Simulation summary

[a study of an altermagnet's splitting in HSE06 (with r²SCAN's k-mesh correction)] Li2Fe2OSe3 (space group #7) (remark: from a coarse k-mesh): HSE06 mean altermagnetic band splitting = 0.053 eV
[GGA-PBE] Au, (111) surface: work function φ = 5.15 eV [measured: work function 5.3 eV (single crystal, (111) face)]
[MACE-MPA-0 (machine-learned potential)] rock-salt TiC (space group Fm-3m), at 3 GPa (remark: without LO-TO splitting): ω_max(Γ) = 473 cm-1
[GGA-PBEsol] OsSe2 (space group #205) (remark: without LO-TO splitting): ω_max(Γ) = 276 cm-1
[mBJ] wurtzite BN, biaxial ε∥ = +0.8%, (11-20) plane: orientationally averaged effective hole mass (harmonic average) = 0.709 m_0
[r²SCAN+rVV10] AsTeI (space group #160): computed Kane energy at the minimum direct band gap = 2.07 eV
[HSE06@PBE] LiH (space group #225): computed band gap = 3.98 eV
[MEAM (force field)] TiN, under 6 GPa: cell volume per atom = 9.4 A^3/atom [measured: TiN (Fm-3m) at ambient pressure: volume 9.49 Å³/atom (diffraction)]
[GGA-PBEsol] rock-salt SrS (space group Fm-3m): computed smallest direct gap = 2.770 eV [measured: smallest direct gap 4.83 eV (NaCl type, single crystal, 2 K, direct gap at X point)]
[GFN1-xTB (tight binding)] cubic InN: bulk modulus B = 77 GPa [measured: InN (wurtzite, P63mc): bulk modulus 140 GPa (300 K, adiabatic, derived from measured elastic constants)]
[r²SCAN] BaSrTi2N4 (space group #99): mass density = 5.12 g/cc, energy above the convex hull of competing phases = 14 meV/atom, cohesive energy of the solid = 5.60 eV atom⁻¹
[GGA-PBE] CaTiO3 (space group R-3): heat of formation = -3.11 eV atom⁻¹ [measured: CaTiO3 (perovskite, orthorhombic, Pnma): formation enthalpy -1661 kJ/mol (298 K)]
[r²SCAN+rVV10] Cs2AgCrI6 (space group #225): magnetisation μ0M = 0.00 T
[HSE06+D3] BaBeHBr3 (space group #14): computed min. direct gap = 5.29 eV, mass density = 4.08 g/cc, energy above the convex hull of competing phases = 136 meV/atom
[r²SCAN+U+rVV10] FeBrCl2 (space group #12): heat of formation = -0.92 eV atom⁻¹
[PBE+U] layered rock salt NaInO2, lattice parameters set to CuInO2 values (remark: doubtful): orientationally averaged effective hole mass (harmonic average) = 3.123 m_0
[LDA] CaPbSn2F4I4 (space group #99), SL with (m, n) = (2, 2): electron effective mass = 0.43 m_0
[GGA-PBE] RhIn3 (space group #221): cell volume per atom = 20.9 A^3/atom
[GGA-PBEsol] In2AlP3 (space group #156) (remark: doubtful): static dielectric constant ε0 = 12.7
[GGA-PBEsol] rutile TiO2 (space group #136): one-third of the trace of the high-frequency dielectric tensor = 7.960, mean long-wavelength refractive index = 2.821 [measured: electronic permittivity 7.37 (rutile, weighted mean over directions), refractive index 2.616 (rutile, at 589 nm, lower of two principal indices)]
[r²SCAN+D3(BJ)] B4N3P (space group #166), nanosheet, 2 layers thick: cleaving energy = 0.30 J/m^2
[GW (G0W0 from PBEsol)] CsMgF3 (space group Pm-3m): computed smallest direct gap = 10.59 eV
[r²SCAN] ZrP2O6 (space group #148): computed min. direct gap = 4.69 eV
[GGA-PBE] La5YO9 (space group P3m1), neutral La vacancy (site 2 of 5), 45-atom cell: net spin magnetization integrated over the cell = 3 μ_B, maximum atom-resolved spin moment = 0.244 μ_B